Calculated properties

hybrid DFT (HSE06) gives monoclinic Mg$_2$CdO$_3$ (Cc, No. 9) an electronic contribution to the dielectric constant of 3.27, a refr. index of 1.81, a double refraction of 0.006, a reflectivity below the band gap of 0.083 and an electronic polarizability volume of 8.11 Å³ per formula unit.

r²SCAN and HSE06 gives monoclinic YRuO$_4$ (P2$_1$/c, No. 14) an electronic contribution to the dielectric constant of 7.10, an ionic contribution to the dielectric constant of 24.0, a refr. index of 2.66, a double refraction of 0.291, a reflectivity below the band gap of 0.206 and an electronic polarizability volume of 11.5 Å³ per formula unit.

hybrid DFT (HSE06) gives orthorhombic CuGeIrS$_4$ (Imma, No. 74) an electronic contribution to the dielectric constant of 9.44, a refr. index of 3.07, a double refraction of 0.147, a reflectivity below the band gap of 0.259 and an electronic polarizability volume of 21.4 Å³ per formula unit.

r²SCANh predicts that SrCN2 (I4/mcm) has an electronic contribution to the dielectric constant of 3.50, a lowest optical phonon frequency ω$_{opt}$(Γ) of 120 1/cm and a top of the phonon spectrum at Γ with the LO–TO correction applied of 2133 1/cm.

hybrid DFT (HSE06) gives rhombohedral BaNiCr$_2$O$_8$ (R-3, No. 148) an electronic contribution to the dielectric constant of 3.91, a refr. index of 1.98, a double refraction of 0.083, a reflectivity below the band gap of 0.108 and an electronic polarizability volume of 18.6 Å³ per formula unit.

hybrid DFT (HSE06) predicts that Sr5Au2O8 (I4/mmm) has an electronic contribution to the dielectric constant of 4.04, a refr. index of 2.01, a double refraction of 0.151, a reflectivity below the band gap of 0.113 and an electronic polarizability volume of 27.1 Å³ per formula unit.

DFT (r2SCAN) predicts that hexagonal ZnO (P6$_3$mc, No. 186) has an electronic contribution to the dielectric constant of 4.47, an ionic contribution to the dielectric constant of 4.74, a refr. index of 2.11, a double refraction of 0.004, a reflectivity below the band gap of 0.128 and an electronic polarizability volume of 3.02 Å³ per formula unit. Experimentally, ZnO (wurtzite, P63mc) has an electronic permittivity of 3.72 (low temperature). Experimentally, ZnO (zincite, P63mc) has a refractive index of 2 and a size of the birefringence of 0.016 (at 589 nm, natural crystal, 99.63% ZnO).

r²SCAN and HSE06 gives orthorhombic K$_2$CuF$_4$ (Cmce, No. 64) an electronic contribution to the dielectric constant of 2.09, an ionic contribution to the dielectric constant of 4.52, a refr. index of 1.45, a double refraction of 0.006, a reflectivity below the band gap of 0.033 and an electronic polarizability volume of 6.89 Å³ per formula unit.

hybrid DFT (HSE06) gives trigonal CaSbAsO$_6$ (P-31c, No. 163) an electronic contribution to the dielectric constant of 3.25, a refr. index of 1.80, a double refraction of 0.179, a reflectivity below the band gap of 0.082 and an electronic polarizability volume of 11.5 Å³ per formula unit.

hybrid DFT (HSE06) predicts that monoclinic HfTeO$_5$ (C2/c, No. 15) has an electronic contribution to the dielectric constant of 3.90, a refr. index of 1.98, a double refraction of 0.124, a reflectivity below the band gap of 0.107 and an electronic polarizability volume of 10.3 Å³ per formula unit.

DFT (r2SCAN) predicts that orthorhombic Sr$_2$SnO$_4$ (Pbam, No. 55) has an electronic contribution to the dielectric constant of 3.68, an ionic contribution to the dielectric constant of 8.12, a refr. index of 1.92, a double refraction of 0.070, a reflectivity below the band gap of 0.099 and an electronic polarizability volume of 11.7 Å³ per formula unit.

hybrid DFT (HSE06) gives monoclinic YAgSnTe$_3$ (P2$_1$/m, No. 11) an electronic contribution to the dielectric constant of 12.4, a refr. index of 3.52, a double refraction of 0.440, a reflectivity below the band gap of 0.311 and an electronic polarizability volume of 34.0 Å³ per formula unit.

hybrid DFT (HSE06) gives phenacite-type Ge$_3$N$_4$ an electronic contribution to the dielectric constant of 4.54, a refr. index of 2.13, a double refraction of 0.035, a reflectivity below the band gap of 0.130 and an electronic polarizability volume of 11.2 Å³ per formula unit. As measured, Ge3N4 (Fd-3m) has a refractive index of 2.4 (Brillouin scattering combined with laser ultrasonics).

PBEsol+U gives Sr3NiIrO6 (R-3c) an electronic contribution to the dielectric constant of 5.98, an ionic contribution to the dielectric constant of 8.93, a refr. index of 2.45, a double refraction of 0.503, a reflectivity below the band gap of 0.176 and an electronic polarizability volume of 21.8 Å³ per formula unit.

hybrid DFT (HSE06) predicts that tetragonal Na$_5$Pr$_4$Si$_4$O$_{16}$F (I-4, No. 82) has an electronic contribution to the dielectric constant of 2.90, a refr. index of 1.70, a double refraction of 0.008, a reflectivity below the band gap of 0.068 and an electronic polarizability volume of 36.8 Å³ per formula unit.

r²SCAN and r²SCAN+rVV10 predicts that tetragonal Ba$_4$P$_2$O (I4mm, No. 107) has an electronic contribution to the dielectric constant of 7.32, a refr. index of 2.71, a double refraction of 0.045, a reflectivity below the band gap of 0.212, an electronic polarizability volume of 35.5 Å³ per formula unit and a highest LO frequency of the IR-active modes of 324 1/cm.

hybrid DFT (HSE06) gives silinaite (NaLiSi$_2$O$_5$·2H$_2$O) an electronic contribution to the dielectric constant of 2.28, a refr. index of 1.51, a double refraction of 0.004, a reflectivity below the band gap of 0.041 and an electronic polarizability volume of 10.6 Å³ per formula unit. In experiments on NaLiSi2O5·2H2O (C2/c), the refractive index is 1.515 (silinaite, at 589 nm, least principal value).

hybrid DFT (HSE06) gives MgGa4O7 (C2/c) an electronic contribution to the dielectric constant of 3.07, a refr. index of 1.75, a double refraction of 0.047, a reflectivity below the band gap of 0.075 and an electronic polarizability volume of 14.3 Å³ per formula unit.

DFT (r2SCAN) predicts that AgScHfS4 (Imma) has an electronic contribution to the dielectric constant of 7.66, an ionic contribution to the dielectric constant of 12.7, a refr. index of 2.77, a double refraction of 0.072, a reflectivity below the band gap of 0.220 and an electronic polarizability volume of 25.2 Å³ per formula unit.

hybrid DFT (HSE06) predicts that orthorhombic C$_4$H$_4$CuN$_3$O$_3$ (Pnma, No. 62) has an electronic contribution to the dielectric constant of 3.45, a refr. index of 1.86, a double refraction of 0.554, a reflectivity below the band gap of 0.090 and an electronic polarizability volume of 16.1 Å³ per formula unit.

r²SCAN+U and HSE06 predicts that monoclinic KMnF$_4$ (P2$_1$/c, No. 14) has an electronic contribution to the dielectric constant of 2.25, an ionic contribution to the dielectric constant of 4.02, a refr. index of 1.50, a double refraction of 0.018, a reflectivity below the band gap of 0.040 and an electronic polarizability volume of 6.00 Å³ per formula unit.

hybrid DFT (HSE06) predicts that monoclinic Mg$_2$NiTa$_2$O$_8$ (C2/c, No. 15) has an electronic contribution to the dielectric constant of 3.90, a refr. index of 1.97, a double refraction of 0.068, a reflectivity below the band gap of 0.107 and an electronic polarizability volume of 16.7 Å³ per formula unit.

hybrid DFT (HSE06) predicts that β-VO(PO$_4$) has an electronic contribution to the dielectric constant of 3.68, a refr. index of 1.92, a double refraction of 0.145, a reflectivity below the band gap of 0.099 and an electronic polarizability volume of 9.39 Å³ per formula unit.

hybrid DFT (HSE06) predicts that BaSrMgAsP (Cmc21) has an electronic contribution to the dielectric constant of 7.33, a refr. index of 2.71, a double refraction of 0.035, a reflectivity below the band gap of 0.212 and an electronic polarizability volume of 23.7 Å³ per formula unit.